{"formula": "TiTaAl₂", "sg": "I4/mmm", "xc": "PET-OMAD-S (machine-learned potential)", "lowest optical phonon at the zone centre (negative if imaginary) [cm⁻¹]": 154.4}
{"formula": "Tl₄HgTe₃", "sg": "I222", "xc": "HSE06", "calculated least direct gap [eV]": 0.73}
{"formula": "InGaN2", "sg": "P-4m2", "xc": "PBEsol", "elastic Debye temperature [K]": 466.5}
{"formula": "orthorhombic RuB₂", "xc": "PBEsol", "calculated band gap [eV]": 0.00, "experimental value": "band gap 0 eV (orthorhombic layered, puckered boron honeycomb, metallic, no gap)"}
{"formula": "Li₂Zn₂AsP", "sg": "P4̄m2", "case": "2/2 superlattice", "xc": "PBEsol", "volume [Å³ per atom]": 16.1}
{"formula": "SnGeS₂", "sg": "Pmc2₁", "xc": "r2SCAN+rVV10", "energy of formation [eV per atom]": -0.39}
{"formula": "SrRh₂", "sg": "P6₃/mmc", "xc": "r2SCAN", "net moment [μB per atom]": 0.00}
{"formula": "Ti₂Cu₂SiP", "sg": "P4mm", "xc": "r2SCAN", "net moment [μB per atom]": 0.00}
{"formula": "Rh₂CuBe₃", "sg": "P3̄m1", "xc": "r2SCAN", "density [g/cm³]": 8.07, "cohesive energy [eV/atom]": 4.93, "states at Fermi level [per eV per atom]": 0.13}
{"formula": "ScInAl₂O₆", "sg": "R3", "xc": "PBEsol", "static permittivity": 14.2}
{"formula": "MnNi₂Zn₂", "sg": "P4/m", "case": "double counting: fixed, kelvin: 600", "xc": "PBEsol+DMFT at 600 K with a fixed double counting", "magnetic ions' share of the states at the poorer edge of the gap by DMFT, taken as 0 if there is no gap or a wide band sets it [%]": 0.0}
{"formula": "K₂MnCl₆", "sg": "Fm3̄m", "xc": "r2SCAN", "density [g/cm³]": 2.52, "energy above competing phases [meV/atom]": -80, "cohesive energy [eV/atom]": 3.13, "experimental value": "density 2.56 g/cm³ (K2PtCl6 type, powder, X-ray density)"}